Calculated properties

HSE06@PBE run on BN (F-43m), +3% biaxial strain in the (110) plane finished: calculated Eg (direct) = 9.703 eV [experimental value: BN (hexagonal (h-BN), P63/mmc): smallest direct gap 6.4 eV (film, 300 K, photocurrent spectroscopy)]